triclinic C₁₈H₂BrClF₁₀ (P1̄) by r2SCAN+rVV10 → volume 12.7 Å³ per atom
monoclinic Al₄Ni (C2/c) by r2SCAN → volume 14.9 Å³ per atom
SrCrF6 (P312) by r2SCAN → volume 15.5 Å³ per atom [lab value: SrCrF6 (R-3m): volume 12.52 Å³/atom (diffraction)]
LaInGeS4 (P21) by r2SCAN+rVV10 → volume 25.9 Å³ per atom
cubic ordered Ba₀.₇₅Sr₀.₂₅O (Pm3̄m) by r2SCAN → volume 20.4 Å³ per atom
monoclinic ordered HfS₀.₅Se₁.₅ (Pm) by r2SCAN+rVV10 → volume 24.5 Å³ per atom
Pd6NiAu (P4/mmm), spins alternating (001) planes by PBEsol → volume 14.4 Å³ per atom
Sc2Ru3Cu (R-3m) by r2SCAN → volume 15.8 Å³ per atom
rhombohedral C₂TiW (R3m) by SevenNet-0 (machine-learned potential) → volume 10.5 Å³ per atom
orthorhombic Cl₃RbSr (Pnma) by PBEsol → volume 32.5 Å³ per atom
orthorhombic Ag₂Ca₂Ga (Immm) by r2SCAN → volume 23.6 Å³ per atom
monoclinic AuCl₆Rb₃ (P2₁/c) by r2SCAN+rVV10 → volume 30.0 Å³ per atom
trigonal Mg₃Te₄Tl₂ (P3̄m1) by r2SCAN+rVV10 → volume 33.6 Å³ per atom
triclinic C₂Ga₂N₄O (P1) by r2SCAN+rVV10 → volume 14.2 Å³ per atom
trigonal RbSeTl (P3m1) by r2SCAN+rVV10 → volume 36.1 Å³ per atom
tetragonal Ga₂KO₆V (I4₁/a) by r2SCAN+U → volume 16.7 Å³ per atom